Cu3AsS4 in I-42m | HSE06 | theoretical smallest direct gap: 1.26 eV | bandgap calculated with spin–orbit coupling (SOC): 1.17 eV | volumetric mass density: 4.43 g/cm^3 | E_hull (compound itself excluded from the hull): -31 meV per atom; vs experimental value: band gap = 1.2 eV, density = 4.4 g/cm³ (luzonite)
As₄Se₃Y₈ in C2/m | r2SCAN+rVV10 | mean atoms-in-molecules (AIM) charge on Y: 1.61 e | mean atoms-in-molecules (AIM) charge on As: -1.99 e | mean atoms-in-molecules (AIM) charge on Se: -1.63 e
Ta2Cr in I4/mmm | r2SCAN (remark: metallic, and in good metals electrons carry most of the heat) | ratio of bulk modulus to shear modulus: 2.93 | longitudinal elastic wave velocity (vl): 4.60 km/s | shear wave velocity: 2.23 km/s | average speed of sound: 2.50 km/s | T_Debye: 297 K | κph,min: 0.80 W/(m K)
Ba₃Lu₂O₁₁Zn₅ in F4̄3m | r2SCAN shifted to the HSE06 gap | lowest photon energy with direct absorption coefficient α_dir ≥ 10 μm⁻¹: 4.99 eV | optical absorption coefficient for vertical transitions at a wavelength of 589 nm: 0.00 per μm | ideal solar cell efficiency for a 0.5 μm thick absorber with direct absorption only: 0.0 %
α-Ta2C in P-3m1 | r2SCAN | zz component of the Ta electric-field-gradient tensor in its principal axis system: -8.43 ×10²¹ V/m² | quadrupole asymmetry parameter for tantalum: 0.00 | absolute value of eQV_zz/h at the tantalum nucleus: 646 MHz | position of the highest-frequency peak in the tantalum NQR spectrum: 138 MHz | zz component of the C electric-field-gradient tensor in its principal axis system: 0.01 ×10²¹ V/m²
PdTe₂ in P3̄m1 | r2SCAN, from the Fermi surface | average unscreened plasma frequency: 5.58 eV; vs experimental value: plasma energy = 4.5 eV (in the basal plane, 10 K, infrared reflectivity)
amorphous In<sub>0.1429</sub>Ga<sub>0.1429</sub>Zn<sub>0.1429</sub>O<sub>0.5714</sub>, Ni incorporated on the Zn site | HSE06 (remark: this method missed its lab check; a learned potential made the glass) | σ[ε_vert(+1→0) − E_VBM] over sites: 0.43 eV | σ[ε_vert(0→+1) − E_VBM] over sites: 0.21 eV
La₁₂Pt₅Ru₂ in C2/m, 99Ru Mössbauer parameters | r2SCAN | isomer shift (IS) at the Ru site relative to Ru metal: 0.31 mm/s | Mössbauer quadrupole coupling of ruthenium: -0.59 mm/s | zz component of the Ru electric-field-gradient tensor in its principal axis system: -7.66 ×10²¹ V/m² | quadrupole asymmetry parameter for ruthenium: 0.70